Formula	Symmetry	Functional	Remark	Result	experiment
Ca2AlVO6	C2/m	HSE06 hybrid DFT	-	electronic permittivity 4.98; refractive index 2.23; birefringence 0.009; reflectance below the gap 0.145; electronic polarisability 14.0 Å³ per formula unit	-
Zn2Ta2O7	C2/c, #15	r2SCAN meta-GGA	has imaginary modes	electronic permittivity 3.79; refractive index 1.95; birefringence 0.045; reflectance below the gap 0.103; electronic polarisability 17.1 Å³ per formula unit; highest polar longitudinal frequency 968 cm-1	-
Ag2TiTeO6	R3, #146	r2SCAN meta-GGA	-	electronic permittivity 5.12; ionic permittivity 9.02; refractive index 2.26; birefringence 0.131; reflectance below the gap 0.150; electronic polarisability 18.2 Å³ per formula unit	-
LaAgTiO4	P4/nmm	HSE06 hybrid DFT	-	electronic permittivity 4.75; refractive index 2.18; birefringence 0.035; reflectance below the gap 0.138; electronic polarisability 12.4 Å³ per formula unit	-
Cs2NaAsO4	P21/m	r2SCAN meta-GGA	-	electronic permittivity 2.75; ionic permittivity 5.19; refractive index 1.66; birefringence 0.014; reflectance below the gap 0.061; electronic polarisability 13.6 Å³ per formula unit	-
Zn2MnSbO6	P1, #1	HSE06 hybrid DFT	-	electronic permittivity 4.49; refractive index 2.12; birefringence 0.152; reflectance below the gap 0.129; electronic polarisability 13.8 Å³ per formula unit	-
spinel HgIn2S4	-	r2SCAN meta-GGA	-	electronic permittivity 7.70; ionic permittivity 10.3; refractive index 2.77; birefringence 0.000; reflectance below the gap 0.221; electronic polarisability 27.0 Å³ per formula unit	-
KCrO2	R-3m	r²SCAN+U and HSE06	-	electronic permittivity 3.90; ionic permittivity 5.09; refractive index 1.97; birefringence 0.233; reflectance below the gap 0.107; electronic polarisability 5.64 Å³ per formula unit	-
Rb-struvite (RbMgPO4·6H2O)	-	HSE06 hybrid DFT	-	electronic permittivity 2.22; refractive index 1.49; birefringence 0.004; reflectance below the gap 0.039; electronic polarisability 15.9 Å³ per formula unit	-
SrYCuSe2S	Cmcm, #63	r2SCAN meta-GGA	-	electronic permittivity 6.61; ionic permittivity 8.03; refractive index 2.57; birefringence 0.149; reflectance below the gap 0.194; electronic polarisability 21.7 Å³ per formula unit	-
LuCuB5O10	Ibam, #72	HSE06 hybrid DFT	-	electronic permittivity 2.99; refractive index 1.73; birefringence 0.132; reflectance below the gap 0.071; electronic polarisability 15.7 Å³ per formula unit	-
cotunnite-type SrH2	-	HSE06 hybrid DFT	-	electronic permittivity 3.77; refractive index 1.94; birefringence 0.034; reflectance below the gap 0.102; electronic polarisability 5.10 Å³ per formula unit	-
Rb4CdBr6	R-3c, #167	HSE06 hybrid DFT	-	electronic permittivity 2.80; refractive index 1.67; birefringence 0.001; reflectance below the gap 0.064; electronic polarisability 35.0 Å³ per formula unit	-
Sr4CoTaO8	Cmmm, #65	r²SCAN+U	-	electronic permittivity 4.44; ionic permittivity 11.3; refractive index 2.11; birefringence 0.026; reflectance below the gap 0.127; electronic polarisability 24.0 Å³ per formula unit	-
VC10N2H8F3	I222, #23	HSE06 hybrid DFT	-	electronic permittivity 2.96; refractive index 1.72; birefringence 0.446; reflectance below the gap 0.070; electronic polarisability 21.9 Å³ per formula unit	-
Na3GaB4O9	P21/m	HSE06 hybrid DFT	-	electronic permittivity 2.42; refractive index 1.56; birefringence 0.066; reflectance below the gap 0.047; electronic polarisability 13.9 Å³ per formula unit	-
Gd2Cl3	C2/m, #12	HSE06 hybrid DFT	-	electronic permittivity 6.43; refractive index 2.54; birefringence 0.628; reflectance below the gap 0.189; electronic polarisability 20.4 Å³ per formula unit	-
beta-CoB4O7	-	HSE06 hybrid DFT	-	electronic permittivity 3.17; refractive index 1.78; birefringence 0.044; reflectance below the gap 0.079; electronic polarisability 9.10 Å³ per formula unit	-
RbAuSe	Cmcm, #63	r²SCAN and r²SCAN+rVV10	-	electronic permittivity 4.58; ionic permittivity 2.69; refractive index 2.14; birefringence 0.501; reflectance below the gap 0.132; electronic polarisability 12.2 Å³ per formula unit	-
CaInGaO4	Cmcm	HSE06 hybrid DFT	-	electronic permittivity 3.44; refractive index 1.86; birefringence 0.124; reflectance below the gap 0.090; electronic polarisability 10.3 Å³ per formula unit	-
northupite (Na3Mg(CO3)2Cl)	-	r2SCAN meta-GGA	-	electronic permittivity 2.29; ionic permittivity 3.34; refractive index 1.51; birefringence 0.000; reflectance below the gap 0.042; electronic polarisability 12.3 Å³ per formula unit	refractive index = 1.51 (northupite, at 589 nm)
Ba2Bi2O2Se3	C2/m, #12	r²SCAN and r²SCAN+rVV10	-	electronic permittivity 8.07; ionic permittivity 31.1; refractive index 2.84; birefringence 1.017; reflectance below the gap 0.230; electronic polarisability 39.7 Å³ per formula unit	-
Ag2CdGeTe4	I-4, #82	r²SCAN and r²SCAN+rVV10	-	electronic permittivity 11.7; ionic permittivity 2.22; refractive index 3.42; birefringence 0.085; reflectance below the gap 0.300; electronic polarisability 47.2 Å³ per formula unit	-
SrPdF6	R-3, #148	HSE06 hybrid DFT	-	electronic permittivity 2.43; refractive index 1.56; birefringence 0.021; reflectance below the gap 0.048; electronic polarisability 9.38 Å³ per formula unit	-
Cs2CrH4F10	P21/c	HSE06 hybrid DFT	-	electronic permittivity 2.07; refractive index 1.44; birefringence 0.050; reflectance below the gap 0.032; electronic polarisability 15.6 Å³ per formula unit	-
BaAg2MgV2O8	P-3, #147	r2SCAN meta-GGA	-	electronic permittivity 4.21; ionic permittivity 10.4; refractive index 2.05; birefringence 0.017; reflectance below the gap 0.119; electronic polarisability 23.4 Å³ per formula unit	-
Ag4CdGe2S7	Cc	r2SCAN meta-GGA	-	electronic permittivity 6.63; ionic permittivity 3.40; refractive index 2.57; birefringence 0.099; reflectance below the gap 0.194; electronic polarisability 49.4 Å³ per formula unit	-
Y2SiO5	P2_1/c, #14	r2SCAN meta-GGA	-	electronic permittivity 3.51; ionic permittivity 9.58; refractive index 1.87; birefringence 0.030; reflectance below the gap 0.092; electronic polarisability 10.9 Å³ per formula unit	Y2SiO5 (C2/c): electronic permittivity = 3.12 (middle principal value, infrared generalized ellipsometry); Y2SiO5 (phase not stated): refractive index = 1.8 (single crystal, at 420 nm)
Ba2VO4	P21/c	HSE06 hybrid DFT	-	electronic permittivity 3.69; refractive index 1.92; birefringence 0.053; reflectance below the gap 0.100; electronic polarisability 13.7 Å³ per formula unit	-
SrCaYBiO6	P-1, #2	r2SCAN meta-GGA	-	electronic permittivity 4.17; ionic permittivity 17.7; refractive index 2.04; birefringence 0.027; reflectance below the gap 0.117; electronic polarisability 17.6 Å³ per formula unit	-
Tl2ZrSe3	P2_1/m, #11	r²SCAN and r²SCAN+rVV10	-	electronic permittivity 9.96; ionic permittivity 18.3; refractive index 3.16; birefringence 0.151; reflectance below the gap 0.269; electronic polarisability 30.0 Å³ per formula unit	-
Cu3VO6	Cmc2_1, #36	HSE06 hybrid DFT	-	electronic permittivity 4.81; refractive index 2.19; birefringence 0.497; reflectance below the gap 0.140; electronic polarisability 16.6 Å³ per formula unit	-